DFT results

At the DFT-HSE06 level, rock salt europium selenide shows a computed least direct gap of 0.90 eV.
At the DFT-r2SCAN level, HfCu$_{4}$O$_{4}$ (space group #88) shows a computed least direct gap of 1.09 eV.
According to r²SCAN+rVV10, C$_{7}$H$_{16}$N$_{8}$O$_{4}$S$_{2}$ (space group #5) has a computed least direct gap of 3.48 eV.
According to DFT-HSE06, Ba3Ga3N5 (space group P-1) has a computed least direct gap of 2.43 eV and a computed band gap with spin-orbit coupling of 2.33 eV.
According to G0W0 from r²SCAN+U, pyrite-type nickel disulfide (with r2SCAN cell and atomic positions) has a computed least direct gap of 2.47 eV.
At the HISS level, rock-salt RbF (space group Fm-3m) (on the r2SCAN structure) shows a computed least direct gap of 8.85 eV. In the lab, it shows an optical gap of 9.5 eV (lowest absorption peak).
At the DFT-HSE06 level, Nb$_{3}$AlO$_{6}$ (space group #182) shows a computed least direct gap of 2.35 eV, a density of 6.15 g/cm³ and an energy above competing phases of 59 meV/atom.
According to DFT-HSE06, Fr2YbAgCl6 (space group Fm-3m) has a computed least direct gap of 2.61 eV.